[r2SCAN+U] CoTiF6 (C2/m): net magnetic moment = 0.00 μB per atom
[HSE06 + SOC] barium ditelluride (I4/mcm), conduction electrons: Seebeck coefficient at 900 K (doping 1e+18 per cm³) = -686 μV/K, Seebeck coefficient at 900 K (doping 1e+19 per cm³) = -540 μV/K, Seebeck coefficient at 900 K (doping 1e+20 per cm³) = -345 μV/K, Seebeck coefficient at 900 K (doping 1e+21 per cm³) = -166 μV/K
[GGA-PBEsol] titanium(III) sulfide (R-3), Cl at the S position (Cl(S)), 1 of 18 replaced: substitution energy = 0.09 eV
[r²SCAN] iron monoaluminide (P4/mmm), (102) face: work function = 4.39 eV
[r2SCAN+rVV10] Co₂TeSe₃ (C2/m): nearest neighbours (Co–Se) = 2.34 Å, nearest neighbours (Co–Te) = 2.51 Å
[rev-vdW-DF2] Sn₂Ge₂SeTe₃ (Pm), -0.8% uniaxial deformation along [010]: energy relative to the unstrained cell = 0.241 meV/atom, uniaxial stress, positive in tension = -0.329 GPa
[HSE] CsTiI3 (C2/c): sizes of the largest moments within atomic spheres (Ti) = 1.64 μB
[r2SCAN + SOC] thorium diarsenide (Pnma) (remark: The undoped crystal's own electrons and holes change the coefficient by 10 μV/K or more up to 10²⁰ per cm³ at 300 K, up to 10²⁰ at 600 K and up to 10²⁰ at 900 K, and the second set's often at heavier doping and lower temperature too. Those values hang on the overlap, and on giving electrons and holes the same relaxation time. r2SCAN can close a real gap. HSE06 gives these bands no gap): undoped conductivity over relaxation time (300 K) = 11 ×10¹⁸ per Ω m s, undoped conductivity over relaxation time (600 K) = 15 ×10¹⁸ per Ω m s, undoped conductivity over relaxation time (900 K) = 19 ×10¹⁸ per Ω m s
[r2SCAN with HSE06's opening] a-SiO₂/largely crystalline HfO₂ with a layer of (Eu,U)Ox, Eu:U = 75:25 (remark: a learned potential made the glass; 4f levels left out): computed slab gap = 2.906 eV
[rMS-RPBEl] Fe₁₁Si (Cmmm), (010) face, film 17.7 angstroms in thickness: density of states within about 0.2 eV of the Fermi level = 0.918 states/eV per atom, spin polarisation near the Fermi level = -7.78 %, largest spin moment on one atom = 2.704 μB
[r²SCAN] Zn₂AgGa (P4/mmm): density = 8.124 g/cm³, mean distance to the nearest neighbour = 2.792 Å, lattice constant a = 2.792 Å, lattice constant c = 8.083 Å, mean distance from the Zn site to its 13 nearest neighbours = 2.902 Å
[r²SCAN] Hf₄S (P2/c): mean Bader basin volume (Hf) = 21.5 Å³, mean Bader basin volume (S) = 19.9 Å³
[r²SCAN] CaSc₂Ga₆ (Immm): resistivity times mean free path along worst axis = 61.5 ×10⁻¹⁶ Ω m²
[r2SCAN+rVV10] PbTe(100)/In₂O₃(100): shortest distance across = 2.15 Å
[r²SCAN] LaRh₂In₄ (Pnma): electrons per atom (filled shells, In 5s) = 1.1, band centre from the Fermi level (filled shells, In 5s) = -5.61 eV, electrons per atom (filled shells, In 5p) = 1.9, band centre from the Fermi level (filled shells, In 5p) = -2.80 eV
[r2SCAN+rVV10] Y6MnAs2 (P-62m) (remark: metallic, and in good metals electrons carry most of the heat): bulk over shear modulus = 1.56, longitudinal sound speed = 4.69 km/s, transverse sound speed = 2.76 km/s, mean sound speed = 3.06 km/s, Debye temperature = 309 K, minimum lattice thermal conductivity = 0.66 W/(m K)
[HISS] molybdenum phosphide (Cmcm) (remark: without LO-TO splitting): highest zone-center phonon frequency = 476 cm⁻¹ [measured: MoP (P-6m2): highest zone-centre phonon = 409 cm⁻¹ (single crystal, Raman at room temperature)]
[r²SCAN] ScNiRuIn (F-43m): states at the Fermi level = 0.30 per eV per atom
[r²SCAN] Ag2ZnSiO4 (I-4): nearest neighbours (Si–O) = 1.64 Å, nearest neighbours (Zn–O) = 1.95 Å, nearest neighbours (Ag–O) = 2.36 Å
[r²SCAN] MgCdGe₂P₄ (I-4): electronic permittivity = 9.50, ionic permittivity = 2.27, refractive index = 3.08, birefringence = 0.043, reflectance below the gap = 0.260, electronic polarisability = 31.4 Å³ per formula unit
[r²SCAN] SrCa₂Zn (Cmcm): magnetisation = 0.024 T, spin polarisation at Fermi level = -6 %
[r2SCAN+rVV10 with HSE06 band edges] tetragonal HfO₂(001) deposited on tetragonal BaTiO₃(100): valence offset (film less substrate) = -0.940 eV, conduction offset (film less substrate) = 2.08 eV
[HSE06 + SOC] AgTaWO₆ (R3), hole carriers: Seebeck coefficient at 900 K (doping 1e+18 per cm³) = 835 μV/K, Seebeck coefficient at 900 K (doping 1e+19 per cm³) = 637 μV/K, Seebeck coefficient at 900 K (doping 1e+20 per cm³) = 438 μV/K, Seebeck coefficient at 900 K (doping 1e+21 per cm³) = 239 μV/K
[GGA-PBEsol] SrNi₄O₈ (R-3m), S at the O position (S(O)) (site 2 of 2), 1 of 16 replaced (remark: doubtful: the cells may differ in a second way, such as a distortion that only some of them made, so their differences needn't come from the stated change): density of states within about 0.4 eV of the Fermi level = 0.619 states/eV per atom, spin polarisation near the Fermi level = 38.26 %, net spin moment of the cell = 3.433 μB, largest spin moment on one atom = 1.012 μB